DFT results

TiCoGa4Al (P4/mmm) by BEEF-vdW -> calculated band gap 0.00 eV
GaBPSb (P3m1), under 3 GPa pressure by DFT (PBEsol) -> calculated band gap 0.55 eV
Na2MgSiS4 (I-42m) by r2SCAN meta-GGA -> calculated band gap 3.86 eV
LaRu2GeSi (I4mm) by r2SCAN meta-GGA -> formation energy -0.84 eV per atom
zinc-blende ZnS (F-43m), +1% uniaxial strain along [110], other dimensions held by DFT (PBE) -> static dielectric constant 9.5; vs observed: unstrained ZnS (sphalerite, F-43m): static permittivity 8.3 (at 10^12 Hz)
Sr2Hg2Te3F2 (I-4m2) by r2SCAN meta-GGA -> formation energy -1.92 eV per atom
barium disilicate (BaSi2O5) (Pmn2_1) by r2SCAN meta-GGA -> density 3.74 g/cm³, energy above competing phases -6 meV/atom, cohesive energy 6.37 eV/atom; vs observed: BaSi2O5 (phase not stated): density 3.7 g/cm³ (orthorhombic)
Li2MgGeS4 (Pc) by HSE06 hybrid DFT -> calculated least direct gap 4.12 eV
Ge3Sb2Se3Te3 (C2/m) by SevenNet-0 (machine-learned potential) -> lowest optical phonon at the zone centre (negative if imaginary) -119.0 cm⁻¹
O3-NaVO2 by r2SCAN meta-GGA -> density 4.27 g/cm³
CsTlSb2O4 (C2) by r2SCAN+rVV10 -> density 6.00 g/cm³, energy above competing phases 19 meV/atom, cohesive energy 3.94 eV/atom
indium monosulfide (InS), two-dimensional (2D) nanosheet, double layer, 180° relative rotation, S facing a hollow of the other layer by HSE06 hybrid DFT -> ionization energy 6.56 eV
InGa3TeSe3 (P3m1), point defect Sb_Se (site 3 of 3), sublattice concentration 1/12 by PBE+D3 -> calculated gap between filled and empty levels 0.000 eV
ordered AcBr2.5Cl0.5 (Amm2) by DD-r2SCANH with spin-orbit coupling -> excess of the least direct gap over the band gap by DD-r2SCANH 0.31 eV
hexagonal potassium hexafluorosilicate (P6_3mc) by r2SCAN meta-GGA -> magnetic moment 0.00 μB per atom
D022 VPt3 by DFT-LDA -> volume 14.2 Å³ per atom; vs observed: volume 14.36 Å³/atom (diffraction)
ScB3N4 (P-43m) by DFT (PBEsol) (remark: without LO-TO splitting) -> highest zone-center phonon 1003 cm⁻¹
wurtzite indium nitride (P6_3mc), under 5 GPa pressure by r2SCAN+D3(BJ) -> volume 15.0 Å³ per atom; vs observed: InN (P63mc) at ambient pressure: volume 15.39 Å³/atom (diffraction)
TaNbMo2 (P2/m) by DFT (PBEsol) -> mean distance from the Nb site to its 8 nearest neighbours 2.767 Å
MgZn2O3 (I-4m2), (100) biaxial strain, ε = +1% by DFT (PBEsol) (remark: without LO-TO splitting) -> highest zone-center phonon 574 cm⁻¹
cubic Laves phase LuCo2 (Fd-3m) by DFT (PBE) -> largest atomic moment 1.18 μB, magnetisation 0.51 T, size of the spin polarisation at Fermi level 65 %, lead of parallel spins over the best other order 30.3 meV per magnetic atom
cubic lithium sulfide, (110) biaxial strain, ε = +3% by rev-vdW-DF2 (remark: without LO-TO splitting) -> highest zone-center phonon 373 cm⁻¹; vs observed: unstrained Li2S (Fm-3m): highest zone-centre phonon 373 cm⁻¹ (powder, Raman spectroscopy)
B2 IrAl (Pm-3m) by DFT (PBEsol) -> bulk modulus 250 GPa
Zr2VN3 (P-3m1) by WC (remark: doubtful) -> density of states within about 0.2 eV of the Fermi level 0.499 states/eV per atom